Simulation summary

FeSi-type MnSi (+1.5% biaxial strain in the (001) plane) was studied in PET-OMat-S (machine-learned potential) (remark: without LO-TO splitting), where its highest phonon wavenumber at q = 0 (without LO–TO splitting) equals 445 1/cm. When unstrained MnSi (P213) is measured, the highest zone-centre phonon is 447 cm⁻¹ (single crystal, 288 K, Raman scattering).

Within DFT (r2SCAN), cubic AlCr5Se8 (aluminum chromium selenide) (F-43m) (remark: without LO-TO splitting) is found to have a highest phonon wavenumber at q = 0 (without LO–TO splitting) of 322 1/cm.

rhombohedral NiVF6 (nickel vanadium fluoride) (R-3) was studied in DFT (r2SCAN) (remark: not the ground state; doubtful: the run may have ended in a false, metastable or unconverged electronic or spin state; without LO-TO splitting), where its highest phonon wavenumber at q = 0 (without LO–TO splitting) equals 634 1/cm.

monoclinic Cd3PBrI2 (Pm) (on the lattice of Cd3PClI2) was studied in DFT (r2SCAN) (remark: without LO-TO splitting), where its highest phonon wavenumber at q = 0 (without LO–TO splitting) equals 349 1/cm.

Within r2SCANh, orthorhombic TiTeO4 (Pna21) (remark: without LO-TO splitting) is found to have a highest phonon wavenumber at q = 0 (without LO–TO splitting) of 857 1/cm.

S (I4/mmm) (at 1 GPa) was studied in HSE06+D3(BJ) (remark: without LO-TO splitting), where its highest phonon wavenumber at q = 0 (without LO–TO splitting) equals 781 1/cm. Measurements on S (Fddd) at ambient pressure find a highest zone-centre phonon of 477 cm⁻¹ (the highest of the modes with A_g symmetry, below 20 K, by vibrational spectroscopy).

tetragonal Ba2HfS2Se2 (I4/mmm) (+2.4% biaxial strain in the (001) plane, other dimensions held) was studied in DFT (PBEsol) (remark: without LO-TO splitting), where its highest phonon wavenumber at q = 0 (without LO–TO splitting) equals 306 1/cm.

Within r2SCANh, KSbO3 (R-3) (remark: without LO-TO splitting) is found to have a highest phonon wavenumber at q = 0 (without LO–TO splitting) of 673 1/cm.

Within HISS, rhombohedral Ta2MoN3 (tantalum molybdenum nitride) (R32) (+2% uniaxial strain along [0001]) (remark: without LO-TO splitting) is found to have a highest phonon wavenumber at q = 0 (without LO–TO splitting) of 611 1/cm.

Within DFT (r2SCAN), orthorhombic Ge3Si7 (Imm2) (-0.5% uniaxial strain along [010]) (remark: without LO-TO splitting) is found to have a highest phonon wavenumber at q = 0 (without LO–TO splitting) of 504 1/cm. As measured, Ge3Si7 (alloy, Fd-3m) has a highest zone-centre phonon of 499 cm⁻¹ (film, Raman).

Within rVV10, VPt2S3Se3 (P3m1) (remark: without LO-TO splitting) is found to have a highest phonon wavenumber at q = 0 (without LO–TO splitting) of 319 1/cm.

hexagonal Hf-Al compound Hf5Al3 (P63/mcm) was studied in DFT (r2SCAN) (remark: has imaginary modes; without LO-TO splitting), where its highest phonon wavenumber at q = 0 (without LO–TO splitting) equals 361 1/cm.